[r²SCAN] GdAl3(BO3)4 [No. 5]: computed lowest direct bandgap = 4.53 eV; vs measured: GdAl3(BO3)4 (R32): optical gap 7.08 eV (UV transmission cut-off edge)
[HSE] BaCuH3 [Cmc21]: computed lowest direct bandgap = 2.44 eV, computed electronic band gap E_g with SOC included = 2.44 eV
[HSE] Nb2SiS10 [P21212]: computed lowest direct bandgap = 1.18 eV
[r2SCAN+rVV10] ordered Rb0.5K1.5AuSb [No. 6]: computed lowest direct bandgap = 1.25 eV, computed electronic band gap E_g with SOC included = 1.10 eV
[HSE] UO3 [No. 221]: computed lowest direct bandgap = 3.60 eV, computed electronic band gap E_g with SOC included = 2.39 eV, computed direct gap E_g,dir with spin-orbit coupling included = 3.09 eV; vs measured: band gap 2.17 eV (experimental value quoted from Idriss); UO3 (P21): band gap 2.17 eV (experimental value quoted from Idriss)
[HSE] RbScAs2O7 [No. 14]: computed lowest direct bandgap = 5.90 eV, computed electronic band gap E_g with SOC included = 5.84 eV
[HSE] Ra3PbSe4 [No. 65]: computed lowest direct bandgap = 2.83 eV, computed electronic band gap E_g with SOC included = 2.38 eV, computed direct gap E_g,dir with spin-orbit coupling included = 2.40 eV
[HSE] Ba3(BO3)As [No. 194]: computed lowest direct bandgap = 2.47 eV